Simulation summary

r²SCAN gives tetragonal Al2IrRe4 (No. 139) a formation energy per atom of -0.36 eV atom⁻¹.
MACE-MPA-0 (machine-learned potential) gives orthorhombic CoRu2Mo (No. 63) a formation energy per atom of -0.01 eV atom⁻¹.
r²SCAN+U gives monoclinic RuCuSrO6 (No. 5) a formation energy per atom of -1.34 eV atom⁻¹.
r²SCAN predicts that Y2Au5Si3 (Cmc21) has a formation energy per atom of -0.58 eV atom⁻¹.
r²SCAN gives Hf2Ga2Al (Fdd2) a formation energy per atom of -0.57 eV atom⁻¹.
r²SCAN predicts that ZnSO4 (Pnma) has a formation energy per atom of -1.57 eV atom⁻¹. In the lab, it shows a formation enthalpy of -983 kJ/mol (powder, standard thermochemical table).
r²SCAN+rVV10 predicts that thiourea phase V (CH4N2S) has a formation energy per atom of -0.26 eV atom⁻¹. When it is measured, the formation enthalpy is -89.07 kJ/mol, or -0.1154 eV/atom (compiled from the NIST WebBook).
PBEsol predicts that monoclinic VNbTaSi6 (No. 3) has a formation energy per atom of -0.59 eV atom⁻¹.